Computed values

YCu₇O₁₂ (yttrium copper oxide) [Im3̄] by GGA-PBEsol → average DOS within approximately ±0.4 eV of the Fermi level 0.413 states/eV per atom
Fe₅Si₃ (iron silicide) [P6₃/mcm] by r²SCAN → modulus of rigidity 79.9 GPa, elastic modulus (E) 209 GPa, Poisson's ratio 0.31, crystallographic density D_x 6.61 g/cm^3, incompressibility K 180 GPa, universal anisotropy 0.94 [measured: Young's modulus 225 GPa (polycrystal, 273 K, flexural resonance), density 6.474 g/cm³ (X-ray), bulk modulus 172 GPa (Synchrotron XRD to 96 GPa)]
MgMnTe₂ (magnesium manganese telluride) [P4̄m2], (201) surface plane by r2SCAN+rVV10 → γ_surf 0.61 J/m^2
Ca₂GeS₈SnSr₄ [C2/m] by PET-OMat-S (machine-learned potential) → heat of formation -1.66 eV atom⁻¹
MgNiGa4 [Cmcm] by r²SCAN → elastic stiffness constant C44 46.8 GPa, elastic stiffness constant C55 47.2 GPa, elastic stiffness constant C66 25.7 GPa
Al5P4As [I-4] by GGA-PBEsol → polarization-averaged long-wavelength refractive index 2.924
FeIrB (iron iridium boride) [Fdd2] by MACE-MPA-0 (machine-learned potential) → G_VRH 57.93 GPa, isotropic Young's modulus in the Voigt–Reuss–Hill (VRH) scheme 158.7 GPa, ν_H 0.369, polycrystalline longitudinal sound velocity 4.798 km/s, aggregate shear-wave velocity V_S 2.183 km/s, θ_D from elastic constants 321.9 K
AlVSbO6 [P42nm] by r2SCAN+U → root-mean-square displacement of Al along one axis at 298 K 0.057 Å, root-mean-square displacement of V along one axis at 298 K 0.053 Å, root-mean-square displacement of Sb along one axis at 298 K 0.048 Å, root-mean-square displacement of O along one axis at 298 K 0.064 Å
spinel MgSc₂Se₄, conduction electrons by HSE06 + SOC → Seebeck coefficient at 300 K and a carrier concentration of 1e+18 cm⁻³ -390 μV/K, Seebeck coefficient at 300 K and a carrier concentration of 1e+19 cm⁻³ -201 μV/K, Seebeck coefficient at 300 K and a carrier concentration of 1e+20 cm⁻³ -66 μV/K, Seebeck coefficient at 300 K and a carrier concentration of 1e+21 cm⁻³ -42 μV/K
hexagonal NbN (101̄0)/Si₂N₂O (010) stack by r2SCAN+rVV10 with HSE06 band edges (remark: this method failed a lab check: a barrier's change between two metals on one substrate) → barrier height Φ_Bn 4.90 eV, barrier height Φ_Bp 1.75 eV
NaCuC₂ (sodium copper carbide) [P4/mmm], -2% biaxial strain in the (110) plane by vdW-DF-cx → volume per atom 16.6 Å3/atom
Li₃TiF₈ (lithium titanium fluoride) [Cmcm] by r²SCAN → hull distance 48 meV per atom, crystal binding energy relative to isolated atoms 4.49 eV atom⁻¹, crystallographic density D_x 2.71 g/cm^3
TiMoGe4 [C2/m] by r²SCAN → ρλ product along the least favorable axis 24.0 ×10⁻¹⁶ Ω m²
Ag₃Cu₃P₂S₈ [P1], interstitial sulfur (Sᵢ) by r2SCAN with HSE06 band edges → no. of unpaired electrons for defect charge +1 1, no. of unpaired electrons for defect charge 0 0.00, no. of unpaired electrons for defect charge -2 0.00
ivsite (HNa₃O₈S₂) by r²SCAN → heat of formation -1.80 eV atom⁻¹
Fe2Ir [C2/m] by r²SCAN → Ir-site μ_spin magnitude (incl. SOC) 0.76 Bohr magnetons, spin contribution to the total magnetic moment with SOC 6.67 μB per formula unit
ScAl2In3Se6 [Cm] by MACE-MPA-0 (machine-learned potential) → volume per atom 24.8 Å3/atom
intermetallic Sc₅ZrGa₆ [Cmmm] by r²SCAN → bare Drude plasma energy 3.48 eV, smallest principal Drude plasma energy ħω_p 3.28 eV, lowest-energy plasmon 14.62 eV, localised surface plasmon Q factor (−ε_1/ε_2) for 633 nm light 0.09, fraction of incident sunlight absorbed by an opaque specimen 41 %, luminous transmittance T_lum for a 10 nm thin film 19 %
Zr₂CrB₆ (zirconium chromium boride) [P6/mmm] by r2SCAN + SOC → anisotropy constant K -0.32 MJ/m³, E_MAE -0.17 meV per magnetic atom, spin magnetization μ₀M 0.30 T
intermetallic Mn₂Ga₃ [P4/mmm] by r²SCAN → crystallographic density D_x 7.01 g/cm^3, crystal binding energy relative to isolated atoms 3.18 eV atom⁻¹, density of states at the Fermi level 0.439 per eV per atom
Zr₂AgC (zirconium silver carbide) [R3̄m] by r²SCAN → volume per atom 17.4 Å3/atom
Ta₃S₅ (tantalum sulfide) [P1], holes in the valence band by HSE06 + SOC → maximum power factor divided by relaxation time at 300 K 3.4 ×10¹⁰ W/(m K² s), maximum power factor divided by relaxation time at 600 K 10 ×10¹⁰ W/(m K² s), maximum power factor divided by relaxation time at 900 K 18 ×10¹⁰ W/(m K² s)
pseudo-hollandite Cr₅RbSe₈, at 300 K by r²SCAN → frequency below which phonons contribute 50% of κ_L 63 1/cm, frequency below which phonons contribute 90% of κ_L 136 1/cm
Pb3ZrTi2O9 [Cm], electrons by HSE06 + SOC → Seebeck coefficient at 600 K and a carrier concentration of 1e+18 cm⁻³ -671 μV/K, Seebeck coefficient at 600 K and a carrier concentration of 1e+19 cm⁻³ -473 μV/K, Seebeck coefficient at 600 K and a carrier concentration of 1e+20 cm⁻³ -282 μV/K, Seebeck coefficient at 600 K and a carrier concentration of 1e+21 cm⁻³ -110 μV/K
RbLiH2Br2Cl2 [C2], +2.4% uniaxial strain along [010] by SevenNet-0 (machine-learned potential) → volume per atom 28.1 Å3/atom
NiO₃Se [Pnma] by r2SCAN+U and HSE06 → static dielectric constant 9.3
intermetallic ZrAu₂Zn₈ [Immm] by r²SCAN → real dielectric function ε_1(633 nm) -2.4, imaginary relative permittivity (2nk) at 633 nm 29
monoclinic O₄WZn by r2SCANh, of the electrons alone, at long wavelengths → refractive index anisotropy (Δn) 0.148, RI 2.145 [measured: refractive index 2.19 (single crystal, at 633 nm)]
tetragonal rutile O₂Sn by r²SCAN → average electron effective mass 0.21 m0 [measured: electron mass 0.3 m_e (density-of-states)]
cubic NbN (100)/AlInP₂ (100) [zincblende (110)] stack by r2SCAN+rVV10 with HSE06 band edges (remark: this method failed a lab check: a barrier's change between two metals on one substrate) → barrier height Φ_Bn 0.911 eV, barrier height Φ_Bp 1.28 eV
intermetallic LaPdIn₂ [Cmcm] by r²SCAN → ΔE for the lowest-energy site swap of two unlike atoms 0.59 eV
Ca₂Cu₄ZnGe₃ (calcium copper zinc germanide) [P4̄m2] by r²SCAN → width of the photon-energy range with hyperbolic dispersion 0.00 eV, average interband contribution to Im(ε) in the 800–2500 nm range 31